{"compound": "InBN2", "space_group": "P-4m2, tetragonal", "system": "-0.5% equibiaxial strain in (110)", "method": "PBEsol", "compression modulus [GPa]": 225}
{"compound": "EuH2B2O5", "space_group": "Cm, monoclinic", "method": "r2SCAN", "formation energy per atom [eV/atom]": -2.31}
{"compound": "AgC", "space_group": "P-6m2", "method": "r2SCAN", "ρ [g/cm3]": 5.21, "formation energy ΔEcp relative to the most competing phases [meV atom⁻¹]": 923, "cohesive energy per atom [eV/atom]": 4.32}
{"compound": "rutile GeO2", "space_group": "P42/mnm", "method": "PET-OMAD-S (machine-learned potential)", "elastic stiffness coefficient c44 [GPa]": 145.6, "Poisson's ratio (Voigt–Reuss–Hill average)": 0.263, "longitudinal wave velocity of the polycrystalline aggregate [km/s]": 8.050, "transverse wave speed cT in a polycrystalline solid [km/s]": 4.563, "θD from elastic constants [K]": 715.2, "measured": "C44 161.5 GPa (single crystal, ultrasonics), Poisson's ratio 0.26 (tetragonal, isotropic average), longitudinal speed of sound 8.56 km/s (rutile, 298 K), transverse speed of sound 4.85 km/s (rutile, polycrystal), Debye temperature 773.3 K (rutile, 293 K, from elastic constants, Hill average of single-crystal elastic constants, ultrasonic pulse)"}
{"compound": "NaPbBi intermetallic", "space_group": "P-6m2, hexagonal", "method": "LDA", "ρ [g/cm3]": 8.39, "total DOS at the Fermi energy [per eV per atom]": 0.41}
{"compound": "VTcBr2Cl4", "space_group": "Cm, monoclinic", "method": "r2SCAN+U+rVV10", "maximum local magnetic moment [μ_B]": 2.12, "magnetisation μ0M [T]": 0.00, "energy change from FM to the most stable non-FM ordering [meV per magnetic atom]": -116}
{"compound": "RhPd2Zn3 intermetallic", "space_group": "P4/mmm, tetragonal", "system": "treated as non-magnetic", "method": "r2SCAN", "compression modulus [GPa]": 172}
{"compound": "Cu2Sb-type MnFeAs", "method": "r2SCAN", "atomic volume [Å³ per atom]": 14.7, "measured": "volume 14.00 Å³/atom (diffraction)"}